DFT results

formula & space group & case & theory & remark & highest-frequency Γ mode without LO–TO splitting [cm^-1] & experiment \\
\hline
tetragonal SmIr$_{2}$Ge$_{2}$ & I4/mmm, tetragonal & - & DFT-PBEsol & without LO-TO splitting & 275 & - \\
Sn$_{2}$Pb$_{3}$Se$_{2}$Te$_{3}$ & R3m, No. 160 & - & DFT-PBEsol & without LO-TO splitting & 140 & - \\
In2Ga2PSb3 & P-4m2 & - & DFT-PBEsol & without LO-TO splitting & 287 & - \\
HgMgBe$_{2}$Se$_{4}$ & I$\bar{4}$, No. 82 & - & PET-OMat-S (machine-learned potential) & without LO-TO splitting & 486 & - \\
Cd$_{4}$Hg$_{2}$S$_{3}$Se$_{3}$ & P3m1, No. 156 & - & MACE-MPA-0+D3(BJ) (machine-learned potential) & without LO-TO splitting & 279 & - \\
AlGaP$_{2}$ & R3m, No. 160 & -0.75% biaxial strain parallel to (0001) & GFN1-xTB (tight binding) & without LO-TO splitting & 381 & - \\
Al$_{2}$CaTe$_{2}$Se$_{2}$ & Pnc2, No. 30 & - & DFT-r2SCAN & without LO-TO splitting & 412 & - \\
3R-WS$_{2}$ & - & - & r2SCAN+rVV10 & without LO-TO splitting & 438 & WS2 (P63/mmc): highest zone-centre phonon 438.3 cm⁻¹ (powder, 300 K, infrared reflectance) \\
La$_{2}$CuSiAl$_{6}$ & P4mm, No. 99 & - & DFT-PBEsol & without LO-TO splitting & 381 & - \\
EuI$_{2}$ & Pnma, No. 62 & - & r2SCAN+rVV10 & without LO-TO splitting & 113 & - \\
ZnCdMg$_{2}$Se$_{4}$ & Cm, No. 8 & - & MACE-MPA-0 (machine-learned potential) & without LO-TO splitting & 273 & - \\
AlNb$_{2}$C & R$\bar{3}$m, No. 166 & +3% biaxial strain parallel to (0001) & DFT-HSE06 & without LO-TO splitting & 635 & - \\
TiNiAs & P63/mmc & on the lattice of HfNiAs & DFT-r2SCAN & without LO-TO splitting & 336 & - \\
Y4LiZn & P4/mmm & - & DFT-PBEsol & without LO-TO splitting & 326 & - \\
InCu$_{2}$ & Cmcm, No. 63 & under 8 GPa pressure & DFT-PBEsol & without LO-TO splitting & 241 & - \\
Ca3Sb2 & P-3m1 & - & r2SCAN+rVV10 & without LO-TO splitting & 202 & - \\